Computed values

When SnGe₃Se₃Te [#38] (under biaxial strain of +1% in the (100) plane) is calculated with r²SCAN0, the onset of strong absorption (10 per μm) is 1.490 eV, the reflectance at 589 nm is 61.33 %, the refractive index at 589 nm is 6.873, the extinction coefficient at 589 nm is 3.019, the refractive index at 193 nm is 1.030 and the extinction coefficient at 193 nm is 2.112. We ran r²SCAN+rVV10 on KPb2LaCl8 [Pmmm] and found that its energy above hull is 47 meV/atom, its cohesive energy is 3.86 eV/atom, its density is 4.27 g/cm³ and its formation energy with spin-orbit coupling is -1.985 eV/atom. When titanium(III) metaphosphate [#9] is calculated with HSE06 hybrid DFT, the calculated band gap is 3.11 eV. We ran r²SCAN+U on Sc3Np(BO3)4 [R3] and found that its energy above hull is 0.0 meV/atom and its density is 4.57 g/cm³. We ran r2SCAN meta-GGA on HfTi5Pd6 [Cmmm] and found that its states at the Fermi level per eV per atom of its element (Hf 5d) is 0.80, its states at the Fermi level per eV per atom of its element (Ti 3d) is 1.22 and its states at the Fermi level per eV per atom of its element (Pd 4d) is 0.27. When Ba3AuIn3Ge2 [P-62m] is calculated with r2SCAN meta-GGA, the field gradient Vzz (Ba) is 4.55 ×10²¹ V/m², the field gradient's asymmetry (Ba) is 0.10, the quadrupole coupling size (Ba) is 25.9 MHz, the highest NQR line (Ba) is 13.0 MHz, the field gradient Vzz (In) is -5.56 ×10²¹ V/m² and the field gradient's asymmetry (In) is 0.25. When K₂YUTe₄ [#10] is calculated with r²SCAN+rVV10, the electron mass (along b) is 0.27 m_e, the electron mass (at 6° from [101]) is 0.56 m_e and the electron mass (along [10−1]) is 1.5 m_e. We ran r2SCAN meta-GGA on La5Zn2Bi [I4/mcm] and found that its nearest neighbours (La–Zn) is 3.14 Å and its nearest neighbours (La–Bi) is 3.31 Å. When MgTa₃B₈ [#191] is calculated with HSE06 hybrid DFT, the calculated band gap is 0.00 eV. We ran r²SCAN+rVV10 on Hf2MoSe2Te4 [P3m1] and found that its energy of formation is -0.64 eV/atom. When C on P's site in NaP15 [P-1] (site 2i at 0.02 0.44 0.34, in the growth that favours it most) is calculated with r²SCAN+rVV10 with HSE06 band edges, the formation energy with Fermi level at valence band top (charge 0) is 2.29 eV and the formation energy with Fermi level at valence band top (charge -1) is 2.88 eV. We ran rigid-ion Morse (force field) on calcium scandate [#62] (5 GPa) and found that its volume is 11.5 Å³/atom. Measurements on CaSc2O4 (Pnma) at ambient pressure find a volume of 12.20 Å³/atom (diffraction). When terbium thiophosphate [#142] is calculated with r2SCAN meta-GGA, the electron mass (in the ab plane) is 1.9 m_e and the electron mass (along c) is 1.5 m_e. When Cu₂SiSe₄ [#121] is calculated with r2SCAN meta-GGA (remark: metallic, and in good metals electrons carry most of the heat), the bulk over shear modulus is 3.20, the longitudinal sound speed is 3.40 km/s, the transverse sound speed is 1.59 km/s, the mean sound speed is 1.79 km/s, the Debye temperature is 190 K and the minimum lattice thermal conductivity is 0.47 W/(m K). When Cu₂PtAl [#119] is calculated with r2SCAN meta-GGA, the interband ε2 (0.5 eV) is 40, the interband ε2 (0.75 eV) is 37, the interband ε2 (1 eV) is 33, the interband ε2 (1.25 eV) is 19, the interband ε2 (1.5 eV) is 16 and the interband ε2 (2 eV) is 12. When C12H26Br2N2O2 [P-1] is calculated with r²SCAN+rVV10, the shear modulus is 6.7 GPa, the Young's modulus is 17.2 GPa, the Poisson ratio is 0.28, the density is 1.71 g/cm³, the hydrostatic bulk modulus is 11.0 GPa and the universal anisotropy index is 2.1. When Zr₄CN₃ [#166] is calculated with DFT (PBEsol), the mean surface energy of the equilibrium shape is 1.669 J/m², the share of the equilibrium shape on its main form of face is 99 %, the flatness of the equilibrium shape is 1, the elongation of the equilibrium shape is 1, the sphericity of the equilibrium shape is 0.81 and the formation energy of a 5 nm particle is -1.513 eV per atom. When Ca2Ni4GeSi [P-3m1] is calculated with r2SCAN meta-GGA, the interband ε2 (0.5 eV) is 16, the interband ε2 (0.75 eV) is 7.2, the interband ε2 (1 eV) is 5.8, the interband ε2 (1.25 eV) is 9.1, the interband ε2 (1.5 eV) is 15 and the interband ε2 (2 eV) is 9.3. We ran r2SCAN meta-GGA on La₂NiPtGe₄ [#38] (m/n superlattice, m = 1, n = 1) and found that its density of states within about 0.4 eV of the Fermi level is 0.396 states/eV per atom. When Na₃Ba₂SrAs₂P [#38] is calculated with r²SCAN+rVV10, the hole mass (along a) is 0.18 m_e, the hole mass (along c) is 1.0 m_e and the hole mass (along b) is 1.5 m_e. When CuInSn₆ [#148] (uniaxial [11̄00] strain of -1.2%) is calculated with BEEF-vdW, the density of states within about 0.2 eV of the Fermi level is 0.511 states/eV per atom. When La₂AgSi₂ [#127] is calculated with r2SCAN meta-GGA, the mean Bader basin volume (La) is 23.5 Å³, the mean Bader basin volume (Ag) is 26.7 Å³ and the mean Bader basin volume (Si) is 24.6 Å³. We ran r2SCAN meta-GGA on Sc₂RuPdC [#123] and found that its interband ε2 (3 eV) is 11 and its interband ε2 (5 eV) is 9.6. When Mg₂Sc₃TiS₈ [#166] is calculated with r2SCAN meta-GGA, the bulk over shear modulus is 2.71, the longitudinal sound speed is 6.50 km/s, the transverse sound speed is 3.23 km/s, the mean sound speed is 3.63 km/s, the Debye temperature is 390 K and the minimum lattice thermal conductivity is 0.94 W/(m K).